First-principles data

[r2SCAN+rVV10] In2GaAlSe6 (C2/c): distance to the next valence band = 0.01 eV
[r2SCAN+rVV10] CoPS (P2₁3, no. 198): formation energy = -0.63 eV/atom
[r²SCAN] BaAu2 (P6/mmm), (0001) surface, ending in half a plane of Ba over 2 Au: work function = 1.78 eV
[r2SCAN+SOC] ZrIrBi (F4̄3m, no. 216), holes (remark: The undoped crystal's own electrons and holes change the coefficient by 10 μV/K or more up to 10¹⁸ per cm³ at 600 K and up to 10¹⁹ at 900 K, and the second set's often at heavier doping and lower temperature too. Those values, of which some even have their sign reversed, hang on the gap, and on giving electrons and holes the same relaxation time. HSE06 gives these bands a gap of 0.77 eV): Seebeck coefficient at 900 K (doping 1e+18 per cm³) = -61 μV/K, Seebeck coefficient at 900 K (doping 1e+19 per cm³) = 350 μV/K, Seebeck coefficient at 900 K (doping 1e+20 per cm³) = 291 μV/K, Seebeck coefficient at 900 K (doping 1e+21 per cm³) = 150 μV/K
[r²SCAN] CaMg₅As₄ (P3̄m1, no. 164): density = 3.45 g/cm³, energy above competing phases = 17 meV/atom, cohesive energy = 3.16 eV/atom
[r²SCAN] Ti₂Ni₂GaBi (I4̄2d, no. 122): elastic constant (C11) = 228 GPa, elastic constant (C12) = 85.5 GPa, elastic constant (C13) = 82.1 GPa, elastic constant (C33) = 224 GPa, elastic constant (C44) = 71.8 GPa, elastic constant (C66) = 72.7 GPa
[r²SCAN] Fe5Co6Ge (Immm): shear modulus = 113 GPa, Young's modulus = 285 GPa, Poisson ratio = 0.26, density = 8.46 g/cm³, hydrostatic bulk modulus = 197 GPa, universal anisotropy index = 0.47
[PET-OMat-S (machine-learned potential)] CsRbZn₂Bi₂ (P3̄m1, no. 164): bulk modulus = 18 GPa
[r²SCAN] Na₆VO₅Br (F4̄3m, no. 216): electron effective mass = 11.00 m_e
[r2SCAN+rVV10] Bi₂MgTe₄ (R3̄m, no. 166): shear modulus = 16.5 GPa, Young's modulus = 42.2 GPa, Poisson ratio = 0.28, density = 6.86 g/cm³, hydrostatic bulk modulus = 30.3 GPa, universal anisotropy index = 0.50
[r²SCAN] La₂Ag₂Sn₃ (Cmcm, no. 63): states at the Fermi level = 0.26 per eV per atom
[GGA-PBEsol] Mg3Zn3Se2Te4 (P3m1): volume = 28.3 Å³/atom
[SCAN+rVV10] Sn₄SSe₇, Se-site Bi (site 7 of 7) in a sheet, 1 out of 21 (remark: doubtful: it includes the strain energy of another functional's geometry): substitution energy = 1.85 eV
[r2SCAN+rVV10 shifted to the HSE06 gap] FrAsS₃ (Immm, no. 71): refractive index at long wavelengths = 2.11, electronic permittivity = 4.44, refractive index at 589 nm = 2.23, birefringence at long wavelengths = 0.198, birefringence at 589 nm = 0.232, onset of direct absorption at 1 per μm = 2.76 eV
[r²SCAN] Sr₂La₃PaN₆ (C2/m, no. 12): electron effective mass = 0.66 m_e
[HSE] La₃YSc₄O₁₂ (Pm, no. 6): electronic permittivity = 4.25, refractive index = 2.06, birefringence = 0.041, reflectance below the gap = 0.120, electronic polarisability = 32.4 Å³ per formula unit
[r2SCAN+U] tetragonal spinel CuMn₂O₄: mean Bader basin volume (Cu) = 11.6 Å³, mean Bader basin volume (Mn) = 7.6 Å³, mean Bader basin volume (O) = 11.8 Å³
[r2SCAN with HSE06 band edges] Mg₂ZnSeS₂ (Cmc2₁, no. 36), Se-site N, defect formation energy minimized over growth conditions (remark: further charges may be stable): formation energy with Fermi level at valence band top (charge +3) = 2.44 eV, formation energy with Fermi level at valence band top (charge +2) = 2.42 eV, formation energy with Fermi level at valence band top (charge +1) = 2.67 eV, formation energy with Fermi level at valence band top (charge 0) = 2.90 eV, formation energy with Fermi level at valence band top (charge -1) = 3.82 eV
[r2SCAN+rVV10] monoclinic ScAl₃N₄(010) [wurtzite (11-20)] on top of chalcopyrite CaGeN₂(100): work of separation = 1.93 J/m², shortest distance across = 1.86 Å, interface dipole = -0.91 eV
[r²SCAN] RuPb2 (P4/mmm): volume = 24.2 Å³/atom
[r²SCAN] La5InGe2 (I4/mcm): electrons per atom (filled shells, In 5p) = 2.5, band centre from the Fermi level (filled shells, In 5p) = -0.96 eV, electrons per atom (filled shells, Ge 4s) = 1.4, band centre from the Fermi level (filled shells, Ge 4s) = -7.91 eV, electrons per atom (filled shells, Ge 4p) = 2.9, band centre from the Fermi level (filled shells, Ge 4p) = -1.78 eV
[r2SCAN+rVV10] BaSe3 (Pc): theoretical band gap = 0.92 eV [lab value: BaSe3 (P-421m): band gap = 1.6 eV (powder, optical absorption edge)]
[PBEsol+SOC] TiAuGa (F4̄3m, no. 216): hole mass (harmonic mean over directions) = 0.979 m_e
[r²SCAN] K2LaReO6 (Fm-3m): highest NQR line (O) = 0.230 MHz
[r2SCAN+SOC] Y₃GaO₆ (Cmc2₁, no. 36), electrons: Seebeck coefficient at 300 K (doping 1e+18 per cm³) = -401 μV/K, Seebeck coefficient at 300 K (doping 1e+19 per cm³) = -210 μV/K, Seebeck coefficient at 300 K (doping 1e+20 per cm³) = -68 μV/K
[r2SCAN+rVV10] Ca₂CdSnBr₈ (P2/m, no. 10): theoretical least direct gap with spin-orbit coupling = 3.31 eV
[rVV10] HfZrSe₃Te (P3m1, no. 156), (0001) biaxial strain, ε∥ = +2%, ε⊥ = 0: lowest optical phonon at the zone centre (negative if imaginary) = 20.71 cm⁻¹
[r²SCAN] HfTiRuRh (P4mm): electrons per atom (filled shells, Hf 5d) = 2.9, band centre from the Fermi level (filled shells, Hf 5d) = -3.45 eV, electrons per atom (filled shells, Ti 3d) = 2.7, band centre from the Fermi level (filled shells, Ti 3d) = -2.88 eV, electrons per atom (filled shells, Ru 4d) = 7.4, band centre from the Fermi level (filled shells, Ru 4d) = -3.24 eV
[HSE] Sr₂AgAu₄Sb₃ (P4̄m2, no. 115): theoretical band gap with spin-orbit coupling = 0.00 eV
[SevenNet-l3i5+D3(BJ) (machine-learned potential)] AcCuSeO₆ (P312, no. 149): lowest optical phonon at the zone centre (negative if imaginary) = 84.25 cm⁻¹
[QSGW] Rb₄NaLi₃O₄ (Cm, no. 8): least direct gap by QSGW = 6.43 eV
[r²SCAN] CuAgIn₂ (Imm2, no. 44): unscreened plasma energy of free electrons = 7.34 eV, least unscreened plasma energy over polarisations = 7.15 eV, lowest plasmon = 10.82 eV, plasmonic quality −ε1/ε2 at 633 nm = 0.71, sunlight absorbed by an opaque piece = 24 %, daylight through a 10 nm film = 18 %